Computed values

With r2SCAN meta-GGA, we obtain for NiPdPtAl (Pmmm) a CIELAB lightness L* of 84, a CIELAB a* of -1, a yellowness (b*) of 4 and a C* of 4.
Calculations on TlICl4 (Fddd, orthorhombic) with r²SCAN+rVV10 yield a nearest-neighbour I–Cl distance of 2.53 Å and a nearest-neighbour Tl–Cl distance of 3.26 Å.
With r²SCAN+rVV10, we obtain for In2SeS2 (I4_1md, tetragonal) a shear modulus of 12 GPa and an elastic modulus (E) of 31 GPa.
Calculations on Zr2HfSb3 (Cmcm, orthorhombic) with r2SCAN meta-GGA (remark: metallic, and in good metals electrons carry most of the heat) yield a Pugh's ratio B/G of 1.64, a vl of 4.58 km/s, a transverse acoustic velocity of 2.66 km/s, a mean sound velocity vm of 2.95 km/s, a Debye characteristic temperature of 306 K and a κ_min of 0.67 W/(m·K).
Calculations on Ca3GeSe4 (Pmm2) with r²SCAN+rVV10 and r²SCAN yield an elastic constant C44 of 22.7 GPa, an elastic constant C55 of 46.3 GPa and an elastic constant C66 of 24.8 GPa.
Calculations on the MoSi2–c-BN(110) interface with r2SCAN meta-GGA yield a γ_int of 4.57 J m-2.
Calculations on Cu3Sc3Ge2Si (P-62m, hexagonal) with r2SCAN meta-GGA yield a Sc 3d partial density of states at the Fermi level per eV per Sc atom of 0.31, a Cu 3d partial density of states at the Fermi level per eV per Cu atom of 0.035, a Ge 4s partial density of states at the Fermi level per eV per Ge atom of 0.003, a Ge 4p partial density of states at the Fermi level per eV per Ge atom of 0.053 and a Si 3p partial density of states at the Fermi level per eV per Si atom of 0.13.
Calculations on SnCdCu2Te3Se (Cm, monoclinic) with r²SCAN + SOC (remark: The undoped crystal's own electrons and holes change the coefficient by 10 μV/K or more up to 10¹⁹ per cm³ at 300 K, up to 10²⁰ at 600 K and up to 10²⁰ at 900 K, and the second set's often at heavier doping and lower temperature too. Those values, of which some even have their sign reversed, hang on the gap, and on giving electrons and holes the same relaxation time. r2SCAN usually makes a gap too narrow. HSE06 gives these bands a gap of 0.51 eV) yield an undoped electrical conductivity over relaxation time along the third principal axis at 300 K of 0.45 ×10¹⁸ per Ω m s, an undoped electrical conductivity over relaxation time along the third principal axis at 600 K of 1.7 ×10¹⁸ per Ω m s and an undoped electrical conductivity over relaxation time along the third principal axis at 900 K of 3.7 ×10¹⁸ per Ω m s.
With r2SCAN meta-GGA, we obtain for Ti9Mg6N16 (P2/m, monoclinic) a density ρ of 4.25 g/cm^3, an E_compound − E_competing phases of 32 meV per atom and a cohesive energy per atom of 5.73 eV per atom.
Calculations on C3H3BrN2O3 (P2_1/m, monoclinic) with mBEEF yield a theoretical lowest direct band-gap energy E_dir of 3.432 eV.
With r2SCAN meta-GGA, we obtain for the (116) face of Fe2ErSi2 (I4/mmm, tetragonal) a WF of 4.09 eV.
Calculations on Pd3YP (I4mm, tetragonal) with DFT-LDA yield a mean atomic volume of 16.4 Å³/atom.
With HSE06 hybrid DFT, we obtain for an O-for-Sb substitution in SnCdSbP (Cc, monoclinic) a transition level ε(+1/0) measured from the VBM of 0.59 eV and a transition level ε(+1/0) measured down from the CBM of 0.00 eV.
As measured, Rh3Th (Pm-3m) has a volume of 17.82 Å³/atom (diffraction). With BEEF-vdW, we obtain for L12 Rh3Th a mean atomic volume of 17.9 Å³/atom.
With r2SCAN meta-GGA, we obtain for CaLaRh2Ga4 (Amm2) an interband imaginary permittivity ε″ at 3 eV of 13 and an interband imaginary permittivity ε″ at 5 eV of 6.4.
Calculations on Ga12PdY4 (Im-3m, cubic) with r2SCAN meta-GGA yield a shear modulus of 58.7 GPa, an elastic modulus (E) of 144 GPa, a Poisson's ratio ν of 0.22, a density ρ of 6.83 g/cm^3, an inverse volume compressibility of 86.4 GPa and an elastic anisotropy (universal index) of 0.00.
With r2SCAN meta-GGA, we obtain for a neutral vacancy on the O sublattice in TiZr3Ba4O12 (I4mm, tetragonal) (2a position, fractional coordinates 0, 0, 0.51, oxygen-rich environment) a defect formation energy (no ionic relaxation) of 6.74 eV.
Calculations on SnAlSe (R-3m, rhombohedral) with HSE06 + SOC yield an intrinsic S at 900 K of -31 μV/K.
With HSE06 hybrid DFT, we obtain for AuPd4Mn (P-1, triclinic) (remark: doubtful: it includes the strain energy of another functional's geometry) a ΔEf of -0.38 eV per atom.
With HSE06 + SOC, we obtain for holes in BaSb2O6 (P-31m, trigonal) a thermopower at 900 K for a doping level of 1e+18 cm⁻³ of 896 μV/K, a thermopower at 900 K for a doping level of 1e+19 cm⁻³ of 698 μV/K, a thermopower at 900 K for a doping level of 1e+20 cm⁻³ of 500 μV/K and a thermopower at 900 K for a doping level of 1e+21 cm⁻³ of 301 μV/K.
Calculations on a film of ZrH2(101) on GaTe(20-1) with r²SCAN+rVV10 yield a closest atomic contact across the interface of 2.64 Å and an interfacial dipole shift of -0.10 eV.
Calculations on electrons in MgAgF3 (R-3c, rhombohedral) with r²SCAN + SOC yield a maximum S²σ/τ at 300 K of 2.9 ×10¹⁰ W/(m K² s), a maximum S²σ/τ at 600 K of 8.2 ×10¹⁰ W/(m K² s) and a maximum S²σ/τ at 900 K of 15 ×10¹⁰ W/(m K² s).
With r2SCAN meta-GGA, we obtain for TiMoN (P4/nmm) an intensity reflection coefficient at 450 nm of 54 %, an intensity reflection coefficient at 550 nm of 60 %, an intensity reflection coefficient at 633 nm of 57 % and an intensity reflection coefficient at 650 nm of 56 %.
With r2SCAN meta-GGA, we obtain for Mg5Sc4 (I4/mmm, tetragonal) a number of interstitial electrons per formula unit of 0.82.